How well do first-principles methods describe CdSb-type ZnSb?

Formation energy: calculated: revPBE -0.04 eV/atom; revPBE+D3 0.041 eV/atom; SCAN -0.016 eV/atom; PBE0 -0.112 eV/atom; MACE-MPA-0 (machine-learned potential) -0.021 eV/atom; GGA-PBE -0.029 eV/atom; r2SCAN+rVV10 -0.055 eV/atom; r2SCAN+D3 -0.051 eV/atom; r2SCANh -0.101 eV/atom; GGA-PBEsol 0.002 eV/atom; r²SCAN -0.072 eV/atom; HSE -0.1 eV/atom; r2SCAN+rVV10, corrected for spin-orbit coupling -0.054 eV/atom; DFT-LDA 0.005 eV/atom | lab: -4.552 kcal/mol, or -0.0987 eV/atom (formation enthalpy, 298 K); -19 kJ/mol, or -0.0985 eV/atom (formation enthalpy, rhombic, 298 K); -3.6 kcal/mol, or -0.0781 eV/atom (formation enthalpy, 298 K); -3.5 kcal/mol, or -0.0759 eV/atom (formation enthalpy, 298 K)
Young's modulus: calculated: revPBE 66.3 GPa; r²SCAN 87 GPa; vdW-DF2 31.7 GPa; MS2 80.6 GPa; DFT-LDA 88 GPa; vdW-DF3-opt2 74 GPa; PBE0 86.4 GPa; HSE 84.1 GPa; AM05 78.8 GPa; revPBE+D3 78.5 GPa; GGA-PBE 70.9 GPa; HSE06+D3 92.9 GPa; GGA-PBEsol 80.1 GPa; vdW-DF-cx 77.4 GPa | lab: 80.6 GPa (single crystal, 300 K, Hill average of ultrasonic elastic constants)
Lattice thermal conductivity at 300 K: calculated: Boltzmann equation in PET-MAD, on a structure that the potential relaxed and DFT didn't, by the Boltzmann equation in a learned potential 2.95 W/(m K); Boltzmann equation in r2SCAN 2.54 W/(m K); r²SCAN 2.6 W/(m K) | lab: 1.6 W/(m K) (thermal conductivity, thermoelectric material); 0.03 W/(cm K), or 3 W/(m K) (thermal conductivity, 298 K, conductivity 556 S/cm)
Bulk modulus: calculated: HSE06+D3 63.2 GPa; DFT-LDA 61.9 GPa; r²SCAN 55.3 GPa; optB86b-vdW 51.2 GPa; GGA-PBE 47.4 GPa; GGA-PBEsol 56.6 GPa; PBE0 54.7 GPa; r2SCAN+rVV10 58.6 GPa; BEEF-vdW 41 GPa; AM05 53.5 GPa; r2SCANh 56.8 GPa; HSE 53.5 GPa; MS2 57.8 GPa; vdW-DF-cx 55.4 GPa | lab: 54.75 GPa (single crystal, 300 K, Hill average of ultrasonic elastic constants); 54.8 GPa (roughly, at 300 K, from ultrasonic elastic constants)
Transverse speed of sound: calculated: rev-vdW-DF2 2.15 km/s; vdW-DF3-opt2 2.16 km/s; RPBE 2.1 km/s; r2SCAN+D4 2.36 km/s; BLYP 2.04 km/s; r²SCAN 2.35 km/s; rVV10 2.11 km/s; revPBE+D3 2.15 km/s; AM05 2.2 km/s; GGA-PBE 2.14 km/s; optB88-vdW 2.14 km/s; GGA-PBEsol 2.2 km/s; r2SCAN+rVV10 2.36 km/s; DFT-LDA 2.27 km/s | lab: 2.206 km/s (polycrystal, 295 K, ultrasonic pulse-echo); 2.245 km/s (300 K, Hill average of the ultrasonic elastic constants of Balazyuk et al.)
Density: calculated: GGA-PBE 6.161 g/cm³; GGA-PBEsol 6.526 g/cm³; r²SCAN 6.355 g/cm³; r2SCAN+rVV10 6.46 g/cm³; HSE 6.29 g/cm³; DFT-LDA 6.715 g/cm³; r2SCANh 6.37 g/cm³ | lab: 6.383 g/cm³; 6.33 g/cm³ (300 K)